Calculated properties

## BeHF (I2_12_12_1), (100) in-plane biaxial strain of -1%
rVV10 results
volume: 10.1 Å3/atom

## InNb6Te3Se5 (P-6)
r²SCAN results
volume: 21.9 Å3/atom

## CaSiP2 (P4_12_12)
r²SCAN results
volume: 21.1 Å3/atom

## Dy2Pd2Pb (P4/mbm)
r²SCAN results
volume: 22.1 Å3/atom
lab value: volume 21.96 Å³/atom (diffraction)